First-principles data

Ca$_2$Ir$_2$In (100) (space group P4/mbm), 10.3 Å film by r²SCAN+SOC → calculated energy gap 0.00 eV
Th$_2$H$_2$TeS$_2$ (space group R$\bar{3}$m) by r²SCAN+rVV10 → ⟨q$_{Bader}$⟩(Th) 2.25 e, ⟨q$_{Bader}$⟩(H) -0.60 e, ⟨q$_{Bader}$⟩(Te) -1.05 e, ⟨q$_{Bader}$⟩(S) -1.12 e
Sr$_2$YInS$_5$ (space group Cmc2$_1$) by r2SCAN meta-GGA (remark: signs depend on the cell's orientation) → second-order nonlinear coefficient d$_{31}$ -8.31 pm/V, second-order nonlinear coefficient d$_{33}$ 3.60 pm/V, second-order nonlinear coefficient d$_{32}$ 0.23 pm/V
CsThReN$_4$ (space group P2$_1$/m) by r2SCAN meta-GGA → m$_h$* (3° from a) 3.2 m0, m*$_h$,b 4.8 m0, hole effective mass at 3 degrees from the direction perpendicular to the ab plane 12 m0
Ba4Zr3O10 (space group I4/mmm), Dy on Ba's site, site 4e at 0 0 0.3 by r²SCAN with HSE06 band edges (remark: further charges may be stable; 4f levels left out) → E(1+/0) - E$_{VBM}$ 4.68 eV, E$_{CBM}$ - E(1+/0) 0.00 eV
AlInAs$_2$(112) [zincblende (110)] with a CuBr(110) overlayer, coincidence cell 2 by r²SCAN+rVV10 → work of separation (WoS) 0.90 J/m2, closest approach of atoms across the junction 2.28 Å, interface dipole barrier -0.11 eV
C$_3$HI$_2$NS (space group P2$_1$/c) by r²SCAN+rVV10 → E above hull 386 meV per atom, atomisation energy per atom 4.25 eV/atom, D$_{calc}$ 3.29 g/cc, E$_{form}$ (SOC) 0.289 eV/atom
YAl$_3$N$_4$ (space group Cm) by r2SCAN meta-GGA → largest component of the Pockels tensor 2.48 pm/V, maximum electro-optic figure of merit n³r 28.1 pm/V, max. EO figure of merit n³r/ε$_r$ (ε$_r$ parallel to the field) 2.66 pm/V
RaCrN$_2$ (space group Cmce) by r2SCAN meta-GGA → Cr 3d orbital occupancy per atom 4.4, band center ε_3d − E$_F$ of occupied Cr states -3.58 eV, N 2p orbital occupancy per atom 4.2, band center ε_2p − E$_F$ of occupied N states -4.20 eV
ZrSnF$_6$ (space group P2/c), dysprosium at the tin position by r²SCAN+rVV10 with HSE06 band edges → photoluminescence linewidth at 300 K for recombination of a valence-band hole with the defect in charge state 0 0.74 eV
monoclinic Ga$_2$S$_3$ (space group Cc), at 4 GPa by r2SCAN meta-GGA → V/N 20.2 A^3/atom; vs observed: Ga2S3 (Cc) at ambient pressure: volume 21.34 Å³/atom (294 K, diffraction)
interface of LaGaO$_3$ with KTaO$_3$, (001) orientation, at the in-plane lattice constant of KTaO$_3$ by a dielectric-dependent hybrid + spin-orbit coupling (remark: this method failed a lab check: barrier for electrons) → conduction band step from LaGaO$_3$ to KTaO$_3$ -1.746 eV